{"compound": "HgTl2I2F2", "space_group": "#12", "method": "r²SCAN+rVV10", "V/N [A^3/atom]": 27.8}
{"compound": "Pb5SO8", "space_group": "P21/c", "system": "+1% biaxial strain in the (001) plane", "method": "r2SCAN meta-GGA", "V/N [A^3/atom]": 18.2, "experiment": "unstrained Pb5SO8 (P21/c): volume 17.52 Å³/atom (diffraction)"}
{"compound": "CsKCAs2", "space_group": "Cm", "system": "1 + 1 superlattice", "method": "HSE06 hybrid DFT", "V/N [A^3/atom]": 37.7}
{"compound": "ordered VW0.25Mo0.75", "space_group": "#47", "method": "r2SCAN meta-GGA", "V/N [A^3/atom]": 14.3}
{"compound": "In4HgP4S", "space_group": "#8", "method": "r²SCAN+rVV10", "V/N [A^3/atom]": 25.5}
{"compound": "AgFe2La5", "space_group": "#140", "method": "r2SCAN meta-GGA", "V/N [A^3/atom]": 28.8}
{"compound": "Ir2Hf2Mg", "space_group": "#127", "method": "r2SCAN meta-GGA", "V/N [A^3/atom]": 18.6}
{"compound": "NiTa2", "space_group": "#139", "method": "GGA-PBEsol", "V/N [A^3/atom]": 15.2, "experiment": "NiTa2 (I4/mcm): volume 15.69 Å³/atom (diffraction)"}
{"compound": "Al2SrS4", "space_group": "#66", "method": "HSEsol", "V/N [A^3/atom]": 22.8}
{"compound": "Sc5C", "space_group": "#166", "method": "r2SCAN meta-GGA", "V/N [A^3/atom]": 21.7}
{"compound": "Ga2ZnZr", "space_group": "#123", "method": "HSE06 hybrid DFT", "V/N [A^3/atom]": 16.7}
{"compound": "C5H5Br2N", "space_group": "#29", "system": "P = 3 GPa", "method": "rVV10", "V/N [A^3/atom]": 11.4, "experiment": "C5H5Br2N (Pca21) at ambient pressure: volume 13.59 Å³/atom (293 K, diffraction)"}
{"compound": "NiV8", "space_group": "#139", "method": "r2SCAN meta-GGA", "V/N [A^3/atom]": 12.9}
{"compound": "GaCu4Ca", "space_group": "#187", "method": "r2SCAN meta-GGA", "V/N [A^3/atom]": 15.3}
{"compound": "Nb2TaTe6H3", "space_group": "#8", "method": "r²SCAN+D3(BJ)+SOC", "V/N [A^3/atom]": 20.4}
{"compound": "CoFe2LaC", "space_group": "#123", "method": "SevenNet-l3i5 (machine-learned potential)", "V/N [A^3/atom]": 12.6}
{"compound": "Ba2SrCa3Te6", "space_group": "C2/m", "method": "r²SCAN+rVV10", "V/N [A^3/atom]": 36.4}
{"compound": "delafossite AlAgO2", "space_group": "#166", "method": "DFT-LDA", "V/N [A^3/atom]": 10.7, "experiment": "AlAgO2 (P63/mmc): volume 11.09 Å³/atom (diffraction)"}
{"compound": "TlAcNb2O7", "space_group": "P4/mmm", "method": "r2SCAN meta-GGA", "V/N [A^3/atom]": 15.5}
{"compound": "AuPd2Zr", "space_group": "#139", "method": "r²SCAN+SOC", "V/N [A^3/atom]": 16.7}
{"compound": "Co3Ru", "space_group": "P-6m2", "method": "r2SCAN meta-GGA", "V/N [A^3/atom]": 11.6}
{"compound": "ordered In0.5Al0.5Sb0.5As0.5", "space_group": "#25", "method": "r2SCAN meta-GGA", "V/N [A^3/atom]": 28.7}
{"compound": "Am3Ba4NaO12", "space_group": "#229", "method": "r2SCAN meta-GGA", "V/N [A^3/atom]": 16.2}
{"compound": "Mg2IrIn", "space_group": "I-4m2", "method": "r2SCAN meta-GGA", "V/N [A^3/atom]": 17.4}
{"compound": "AgCu3", "space_group": "#139", "method": "GGA-PBEsol", "V/N [A^3/atom]": 12.7}
{"compound": "ScYSrTe4", "space_group": "#10", "method": "HSE06 hybrid DFT", "V/N [A^3/atom]": 34.7}
{"compound": "Sn2CoY", "space_group": "#2", "method": "r2SCAN meta-GGA", "V/N [A^3/atom]": 22.1}
{"compound": "In10IrS10", "space_group": "Pbam", "method": "r²SCAN+rVV10", "V/N [A^3/atom]": 24.4}
{"compound": "W", "system": "[111] axis strained uniaxially by +1%", "method": "PET-OMat-S (machine-learned potential)", "V/N [A^3/atom]": 16.2, "experiment": "unstrained W (Im-3m): volume 15.85 Å³/atom (diffraction)"}
{"compound": "NbTaSrBa3Se9", "space_group": "#156", "method": "r2SCAN meta-GGA", "V/N [A^3/atom]": 31.4}
{"compound": "MgRh2PdC", "space_group": "P4/mmm", "method": "r2SCAN meta-GGA", "V/N [A^3/atom]": 13.4}
{"compound": "Ba5Sb2O2", "space_group": "#123", "method": "r²SCAN+rVV10", "V/N [A^3/atom]": 33.1}